{"compound": "clinoenstatite-type magnesium metagermanate", "method": "r2SCAN", "formation enthalpy [eV per atom]": -2.4, "observed": "MgGeO3 (phase not stated): formation enthalpy = -1208.3 kJ/mol (298 K)"}
{"compound": "Rh₃ScB₂", "space_group": "P-62m, #189", "method": "PBEsol", "lowest zone-centre optical mode frequency [1/cm]": 37, "frequency of the highest optical mode at q = 0 neglecting LO–TO splitting [1/cm]": 654, "frequency of Sc vibrating in phase with its periodic images [1/cm]": 118}
{"compound": "CaPt2Ga2", "space_group": "I4/mmm", "method": "PBEsol", "density ρ [g/cm3]": 10.11, "electronic density of states at the Fermi level N(EF) [per eV per atom]": 0.43}
{"compound": "Ba2Bi3", "space_group": "Immm", "method": "PBEsol", "ρ(300 K) [uOhm cm]": 84}
{"compound": "yttrium monochloride", "space_group": "R-3m, #166", "method": "r²SCAN+rVV10", "remark": "the magnetic order is undecided", "maximum local magnetic moment [μB]": 0.27, "spontaneous magnetization [T]": 0.18, "magnitude of the spin polarization at the Fermi level [%]": 81, "min(E_non-FM) − EFM [meV per magnetic atom]": 1}
{"compound": "Na3Si5B3O16", "space_group": "P63", "method": "PBEsol", "volume [Å³ per atom]": 11}
{"compound": "beta-Hg₃K₂Ge₂S₈", "method": "PBE", "calculated band-gap energy [eV]": 1.6, "observed": "band gap = 2.7 eV"}
{"compound": "tetragonal hafnium oxide", "method": "PBEsol", "orientationally averaged electronic relative permittivity εr,∞": 5.133, "observed": "HfO2 (phase not stated): electronic permittivity = 4 (refractive index squared)"}